Computed values

| crystal | symmetry | case | experimental value | functional | remark | result |
|---|---|---|---|---|---|---|
| tetragonal zircon BiVO₄ | I4₁/amd | +1.6% strain applied along the [100] axis | unstrained BiVO4 (phase not stated): refractive index 2.45 (single crystal, at 670 nm, mean refractive index) | HSE06+BSE | - | binding energy of the lowest direct exciton 0.486 eV; energy of the lowest bright exciton 3.514 eV; refractive index at 589 nm with excitons 2.510 |
| Cu₄SiP₈ | I4₁/a | carbon substitutional on phosphorus, Wyckoff position 16f (0.15, 0.48, 0.1) | - | r2SCAN with HSE06 band edges | - | transition level above valence band (0/-1) 0.07 eV; transition level below conduction band (0/-1) 1.85 eV |
| Gd₂USe₅ | Pnma | - | - | r2SCAN | - | electron density of states mass 2.1 m_e; effective density of conduction states at 300 K 7.5e+19 per cm³; distance to the next conduction band of its spin 0.23 eV; hole mass 2.0 m_e; hole density of states mass 3.1 m_e; effective density of valence states at 300 K 1.4e+20 per cm³ |
| Mg₄Pt₅Al | P4/mmm | - | - | r2SCAN | - | formation energy -0.96 eV/atom |
| brannerite-type ZnV₂O₆ | C2/m | neutral vacant oxygen site, Wyckoff position 4i (0.35, 0, 0.89), O-rich limit | - | r2SCAN | - | formation energy 3.08 eV |
| Na3LiSb2S6 | C2/m | - | - | r2SCAN | - | theoretical band gap with spin-orbit coupling 0.00 eV |
| KLi4Cu3F12 | Im-3 | - | - | r2SCAN | - | permittivity at 633 nm (ε1) 3.2; permittivity at 633 nm (ε2) 0.03 |
| Cs₃Ce₃ThSe₈ | R3̄m | - | - | HSE06 | - | theoretical least direct gap 2.94 eV |
| Zr3Ti3Ga2Si | P-62m | - | - | r2SCAN | - | plasma frequency 1.94 eV; rms Fermi velocity 1.79 ×10⁵ m/s; resistivity times mean free path 24.9 ×10⁻¹⁶ Ω m²; lowest plasma frequency 1.71 eV; highest plasma frequency 2.33 eV; resistivity times mean free path along best axis 19.2 ×10⁻¹⁶ Ω m² |
| pyrite-type MgTe₂ | - | - | - | r2SCAN | - | shear modulus 25 GPa; Young's modulus 63 GPa |
| Ti2N2S | I4/mmm | on the lattice of Hf2N2S | - | WC | without LO-TO splitting | highest zone-center phonon 508 cm-1 |
| a-As₀.₄₅Se₀.₃₈S₀.₁₇ | - | - | - | r2SCAN+rVV10 | a learned potential made the glass; its conductivities tend to be high | Cahill-Pohl minimum thermal conductivity at 300 K 0.28 W/(m K); Cahill-Pohl minimum thermal conductivity at high temperature 0.29 W/(m K); longitudinal speed of sound 2.32 km/s; transverse speed of sound 1.23 km/s |
| PtTe | Cmcm | - | - | r2SCAN | metallic, and in good metals electrons carry most of the heat | electronic thermal conductivity by Wiedemann Franz at 300 K 64 W/(m K); bulk over shear modulus 2.85; longitudinal sound speed 3.42 km/s; transverse sound speed 1.67 km/s; mean sound speed 1.88 km/s; Debye temperature 198 K; minimum lattice thermal conductivity 0.47 W/(m K) |
| ZrRhZnIn | F4̄3m | - | - | r2SCAN | - | unscreened plasma energy of free electrons 1.94 eV; lowest plasmon 13.75 eV; sunlight absorbed by an opaque piece 45 %; daylight through a 10 nm film 23 %; mean interband ε2 from 800 to 2500 nm 25 |
| Sr(N₃)₂ | Fddd | - | - | r2SCAN | - | mean Bader basin volume (Sr) 17.4 Å³; mean Bader basin volume (N) 14.5 Å³ |
| zinc-blende GaN | - | - | GaN (P63mc): volume 11.52 Å³/atom (diffraction) | r2SCAN | - | volume 11.4 Å³/atom |